With r²SCAN, we obtain for cubic NiSbTe (#198) a density of 8.02 g/cm³, an energy above competing phases of 38 meV/atom, a cohesive energy of 3.35 eV/atom and a states at Fermi level of 0.47 per eV per atom.
With r²SCAN, we obtain for hexagonal NaRh3B2 (#191) a formation energy of -0.41 eV per atom.
Calculations on CuTa2PS2 (P63mc) (element: Cu, temperature: 600, vacancies: 0) with PET-MAD, by classical dynamics (remark: an upper limit) yield a log10 of Cu's tracer diffusion coefficient (or its upper limit) at 600 K in the perfect crystal, in dynamics under a universal potential of -5.86 cm²/s.
With HSE, we obtain for trigonal Li2Mg3SnTe2 (#156) a theoretical least direct gap of 1.53 eV.
Calculations on Mn2CoZnC (P4/mmm) with GGA-PBE yield a formation energy of -0.02 eV per atom.
Calculations on cubic KTaO3 with r²SCAN yield a theoretical least direct gap of 3.27 eV. Experimentally, KTaO3 (Pm-3m) has a smallest direct gap of 4.35 eV (single crystal, spectroscopic ellipsometry).
With GGA-PBE, we obtain for W2ReB6 (Cmcm) (no spin) a density of 12.08 g/cm³, a cohesive energy of 7.29 eV/atom and a states at Fermi level of 0.26 per eV per atom.
Calculations on MgZnO2 (P-6m2) (-1.5% biaxial strain in the (10-10) plane, other dimensions held) with GGA-PBEsol yield an energy relative to the unstrained cell of 5.439 meV/atom and a mean in-plane stress, positive in tension of -5.001 GPa.
Calculations on rhombohedral SnCd4S4Se (#160) with DFT-LDA yield a theoretical band gap of 0.00 eV.
Calculations on Sc2Bi (I4/mmm) with HSE yield a theoretical band gap of 0.00 eV.
Calculations on Li2UF8 (I4/mmm) with r²SCAN yield a theoretical band gap of 3.07 eV.
Calculations on cubic BaHgO3 (#221) with r²SCAN yield a formation energy of -1.22 eV per atom.
Calculations on Si: the Si(001) surface with 1 Hf, 1 N and 1 H added, and 1 Si removed, structure 751e29 with PBEsol yield an energy from the start of 1.03 eV.
Calculations on hexagonal YHCl2 (#194) with rev-vdW-DF2 yield a theoretical band gap of a free layer of 4.44 eV.
Calculations on rhombohedral CsInMo2O8 (#148) with r²SCAN yield a volume of 18.4 Å³ per atom.
With rigid-ion Morse (force field), we obtain for γ-Mg2SiO4 (uniaxially strained by +2.4% along [001]) an energy relative to the unstrained cell of 3.647 meV/atom and a uniaxial stress, positive in tension of 4.904 GPa.